Computed values

Task: estimate the rVV10 result for C4H10N2O4 (space group Pccn) (+2% biaxial strain in the (010) plane).
Answer: energy relative to the unstrained cell 0.568 meV/atom and mean in-plane stress, positive in tension 0.532 GPa

Task: estimate the r2SCAN result for CrPd14Te (space group P4/mmm).
Answer: volume 15 Å³/atom

Q: What does HSE06 give for C on O's site next to S on O's site in monoclinic HfO2 (space group P21/c) (remark: C_O–S_O(+6) may not be converged; the host may rearrange around C_O(+6); C_O(+6) may not be converged; a level of C_O–S_O may be missing)?
A: The binding energy (positive if they attract) (C_O(+6) + S_O(0) → C_O–S_O(+6)) is 1.70 eV.

Task: estimate the r2SCAN+rVV10 result for Zn-Sn-O glass (cation ratio Zn:Sn = 77:23) (remark: a learned potential made the glass).
Answer: harmonic heat capacity (500 K) 0.521 J/(g K) and harmonic heat capacity (600 K) 0.535 J/(g K)

Q: What does r2SCAN with HSE06 band edges give for Ti on Ta's site in Ba3CdTa2O9 (space group P-3m1)?
A: The zero phonon line (electron capture at charge 0) is 4.10 eV, the relaxation energy (electron capture at charge 0) is 1.51 eV, the mean phonon energy (electron capture at charge 0) is 51 meV, the lower bound on the Huang Rhys factor (electron capture at charge 0) is 29.4, the classical barrier to nonradiative capture (electron capture at charge 0) is 1.11 eV and the emission peak if radiative (electron capture at charge 0) is 2.59 eV.

Q: What does r2SCAN+rVV10 give for AgBr5Cs2Rb (space group #36)?
A: The plasma frequency is 1.20 eV, the rms Fermi velocity is 3.04 ×10⁵ m/s, the resistivity times mean free path is 121 ×10⁻¹⁶ Ω m², the lowest plasma frequency is 0.13 eV, the highest plasma frequency is 2.06 eV and the resistivity times mean free path along best axis is 41.9 ×10⁻¹⁶ Ω m².

Task: estimate the r2SCAN result for Ca2O7V2 (space group #12).
Answer: quadrupole coupling size (V) 5.56 MHz and highest NQR line (V) 1.18 MHz

Q: What does r2SCAN give for BaCaSSe3Sr2 (space group #6)?
A: The energy of formation is -2.3 eV/atom.

Q: What does r2SCAN give for Ag2S3Te (space group #9)?
A: The electronic permittivity by r2SCAN is 7.88.

Q: What does HSE06 + SOC give for mixed-valence perovskite AuBr3Cs?
A: The undoped Seebeck coefficient with scattering by density of states (600 K) is 130 μV/K and the undoped Seebeck coefficient with scattering by density of states (900 K) is 33 μV/K.

Task: estimate the PBEsol result for MoNiSi2 (space group #8).
Answer: lowest optical phonon at the zone centre (negative if imaginary) 140.8 cm⁻¹

Q: What does HSE06 give for PbGe6Se3Te4 (space group R3m)?
A: The calculated smallest direct gap is 0.846 eV.

Experimentally, Mg3BN3 (P63/mmc) has a volume of 12.46 Å³/atom (diffraction).
Q: What does r2SCAN give for Mg3BN3 (space group P63cm) (no spin)?
A: The volume is 12 Å³/atom.

Q: What does HSE06 give for Ag3Al2Sr (space group #191) (-3% uniaxial strain along [0001])?
A: The volume is 21 Å³/atom.

In the lab, AlCV2 (P63/mmc) shows a formation enthalpy of -188 kJ/mol (at 298 K, from a reaction's equilibrium temperature).
Task: estimate the HSEsol result for AlCV2 MAX phase.
Answer: energy of formation -0.7 eV/atom

Q: What does optB86b-vdW give for half-Heusler DyNiSb?
A: The energy of formation is -0.9 eV/atom.